Simulation summary

According to DFT (r2SCAN), a pair made of substitutional zinc on the aluminum site and a nitrogen monovacancy (Zn_Al–V_N) in wurtzite AlN has a charge-state transition level (+1/+2) referenced to the VBM of 0.72 eV, a charge-state transition level (0/+1) referenced to the VBM of 0.96 eV, a charge-state transition level (−1/0) referenced to the VBM of 4.24 eV and a charge-state transition level (−2/−1) referenced to the VBM of 4.90 eV. At the r²SCAN+rVV10 level, Hg3H5F5O3 (P21) shows a bulk modulus B0 of 43 GPa. At the DFT (r2SCAN) level, LaMgAuGa (F-43m) shows a ⟨q_Bader⟩(La) of 1.40 e, a ⟨q_Bader⟩(Mg) of 1.49 e, a ⟨q_Bader⟩(Au) of -1.71 e and a ⟨q_Bader⟩(Ga) of -1.18 e. Measurements on TaMn2 (P63/mmc) find a formation enthalpy of -43.51 kJ/mol (C14 Laves, MgZn2-type, high-temperature direct synthesis calorimetry). At the OFR2 level, TaMn2 (P63/mmc) shows an E_f of -0.25 eV atom⁻¹. At the r²SCAN+U level, CoBa2KO4 (I4/mmm) shows an EFG Vzz (K) of 7.60 ×10²¹ V/m², an asymmetry parameter of the electric field gradient at K of 0.00, a K quadrupolar coupling magnitude of 11.1 MHz, a max. NQR freq. (K) of 5.54 MHz, an EFG Vzz (Ba) of -4.07 ×10²¹ V/m² and an asymmetry parameter of the electric field gradient at Ba of 0.00. According to DFT (r2SCAN), UCoAl (P-62m) has a resistivity–mean free path product along the worst axis of 31.7 ×10⁻¹⁶ Ω m² and a degree of spin polarization of the current of -72 %. According to r²SCAN shifted to the HSE06 gap, SbPO4 (Cmcm) has a long-wavelength refractive index of 1.90, an optical dielectric constant of 3.60, a real refractive index (589 nm) of 1.94, a long-wavelength birefringence of 0.073, a Δn(589 nm) of 0.088 and a V-number of 30. According to DFT (r2SCAN), IrMg4 (I4/m) has a volume of 17.8 Å^3/atom. At the r²SCAN with HSE06 band edges level, antisite tin on the germanium sublattice (Sn_Ge) in SnMg2GeN4 (Pmn21) (equilibrated with the crystal's decomposition phases) shows a formation energy with the Fermi level at midgap of 0.12 eV. At the r²SCAN + spin-orbit coupling level, CuPtNi2 (I-4m2) shows a platinum orbital moment m_orb for S ∥ a of 0.093 Bohr magnetons. According to DFT (r2SCAN), Ga2Au4MgY (R-3m) has an EFG Vzz (Ga) of 4.01 ×10²¹ V/m², an asymmetry parameter of the electric field gradient at Ga of 0.00, a Ga quadrupolar coupling magnitude of 16.6 MHz and a max. NQR freq. (Ga) of 8.29 MHz. At the hybrid DFT (HSE06) level, a fluorine interstitial (F_i) in amorphous O0.625Al0.25Si0.125 (site-averaged, EF at the VBM, chemical potential referenced to molecular F2) (remark: this method failed its lab check; a learned potential made the glass; HSE06 spreads holes too much in silica; the carrier often lies away from the defect) shows a ΔHf of the defect, charge state 0 of -1.01 eV. According to DFT (r2SCAN), Sc5Si3(0001) (P63/mcm) has an electron work function of 2.65 eV. At the DFT (r2SCAN) level, Zn2Ni3Ge (Cmmm) shows a Ni 3d partial density of states at the Fermi level per eV per Ni atom of 0.60, a Zn 3d partial density of states at the Fermi level per eV per Zn atom of 0.011, a Ge 4s partial density of states at the Fermi level per eV per Ge atom of 0.077 and a Ge 4p partial density of states at the Fermi level per eV per Ge atom of 0.33. At the r²SCAN+U level, Nb2CoMg2O8 (C2/c) shows a r.m.s. amplitude of vibration of magnesium parallel to the a axis at 298 K of 0.086 Å, an RMS atomic displacement (Mg, b axis, 298 K) of 0.072 Å, a Mg c-axis RMS displacement at 298 K of 0.070 Å, a r.m.s. amplitude of vibration of cobalt parallel to the a axis at 298 K of 0.081 Å, an RMS atomic displacement (Co, b axis, 298 K) of 0.074 Å and a Co c-axis RMS displacement at 298 K of 0.069 Å. At the DFT (r2SCAN) level, NiY2Sb2 (P63/mmc) shows an EFG Vzz (Y) of -0.57 ×10²¹ V/m², an asymmetry parameter of the electric field gradient at Y of 0.00, an EFG Vzz (Ni) of 1.17 ×10²¹ V/m², an asymmetry parameter of the electric field gradient at Ni of 0.00, a Ni quadrupolar coupling magnitude of 4.59 MHz and a max. NQR freq. (Ni) of 2.29 MHz. According to DFT (r2SCAN), VNbB4 (P6/mmm) has a resistivity–mean free path product along the worst axis of 7.64 ×10⁻¹⁶ Ω m². According to DFT (PBEsol), VP4 (C2/c) (+1% biaxial strain in the (100) plane) has a density of states N(E) averaged over approximately EF ± 0.2 eV of 0.459 states/eV per atom, a strain energy per atom of 2.287 meV/atom and an avg. in-plane stress (+ = tension) of 2.376 GPa. At the hybrid DFT (HSE06) level, InBPAs (Pmm2) (remark: doubtful) shows a calculated E_gap of 0.39 eV. According to r²SCAN + spin-orbit coupling, hole-type charge carriers in AgLaSrTe2S (Cmcm) has a maximum S²σ/τ at room temperature of 6.2 ×10¹⁰ W/(m K² s), a maximum S²σ/τ at 600 K of 16 ×10¹⁰ W/(m K² s) and a maximum S²σ/τ at 900 K of 28 ×10¹⁰ W/(m K² s). At the r²SCAN with HSE06 band edges level, interstitial sulfur (S_i) in CuLaS2 (P21/c) (in the growth limit that most favours this defect) (remark: further charges may be stable) shows a formation energy with the Fermi level at midgap of 1.23 eV. At the r²SCAN+rVV10 level, MnNiSe4 (P2/m) shows a m(Ni) of 0.25 Bohr magnetons and a m(Mn) of 3.26 Bohr magnetons. According to DFT (r2SCAN), AlSb2O6 (P321) has a number of 2p electrons per oxygen atom in filled states of 5.0 and a centroid of the occupied O 2p PDOS (EF = 0) of -5.32 eV. According to r²SCAN with HSE06 band edges, a magnesium monovacancy (V_Mg) in BaMgC2O6 (R-3) (in the growth limit that most favours this defect) has a formation energy with the Fermi level at midgap of -0.05 eV. According to BEEF-vdW, TaHfCa2N4 (P2/m) has a calculated E_gap of 0.00 eV. At the DFT (r2SCAN) level, Ag6CaF12 (P1) shows a second-order elastic constant C24 of 10.2 GPa, a second-order elastic constant C25 of 3.4 GPa, a second-order elastic constant C26 of -0.5 GPa, a second-order elastic constant C34 of 6.5 GPa, a second-order elastic constant C35 of 2.8 GPa and a second-order elastic constant C36 of -1.5 GPa. According to DFT (r2SCAN), a randomly substituted solid solution of Cr0.75V0.25B (Cmcm) has an avg. NN spacing (Cr–B) of 2.19 Å and an avg. NN spacing (V–B) of 2.21 Å. Measurements on SmOF (phase not stated) find a refractive index of 1.82 (at 589 nm). At the r²SCAN shifted to the HSE06 gap level, SmOF (R-3m) shows an ordinary refractive index at 589 nm of 1.83 and a refractive index for 589 nm light polarised parallel to the c-axis of 1.80. According to DFT (r2SCAN), Ti3Pt3Zn2 (Immm) has a second-order elastic constant C44 of 135 GPa, a second-order elastic constant C55 of 120 GPa and a second-order elastic constant C66 of 85.9 GPa. At the r²SCAN+rVV10 level, TcCu2Br6 (R-3) shows a monolayer thickness between outermost atomic centers of 2.99 Å, an interlayer spacing in the crystal of 6.09 Å and a shortest interlayer contact of 3.80 Å. According to r²SCANh, SnCd8Mg7Si16P32 (P2) (spin polarisation off) has a volume of 21.1 Å^3/atom. Measurements on InNd4SbS9 (tetragonal) find a band gap of 2.12 eV. According to HSEsol, InNd4SbS9 (P43212) (remark: 4f levels left out) has a calculated E_gap of 3.00 eV.